First-principles data

HSE predicts that HoNa2Se4Y (space group No. 10) (remark: 4f levels left out) has a theoretical VBM–CBM gap of 2.65 eV.
PET-OMAD-S (machine-learned potential) gives Ca2O10SiSnTi2 (space group No. 5) (+2.25% biaxial strain in the (010) plane) (remark: without LO-TO splitting) a highest Γ-point phonon frequency of 889 cm^-1.
HSE12s gives O4Sn3 (space group No. 14) (+2% uniaxial strain along [001], other dimensions held) a theoretical VBM–CBM gap of 2.45 eV. In the lab, O4Sn3 (P21/c) shows a band gap of 2.46 eV (powder, nanostructure, UV-vis diffuse reflectance).
r2SCAN+rVV10 gives Ba5Sb2Te (space group No. 62) a theoretical E_g^dir of 0.07 eV.
r²SCAN gives Al6Ca4CrO16 (space group No. 82) a static relative permittivity of 8.0.
r²SCAN predicts that SiZr2 (space group No. 140) has a net magnetization of 0.00 μB per atom.
r2SCAN+rVV10 gives the tetragonal TiAl (110)/tetragonal CdAs2 (100) interface, lattice match 3 (remark: this method failed a lab check: work of separation) a separation work of 1.92 J m⁻².
r²SCAN gives Sr2Mg6Sn3 (space group P-62m) a L* of 78, an a* (CIELAB colour) of -1, a yellowness (b*) of -5 and a CIELAB chroma C* of 5.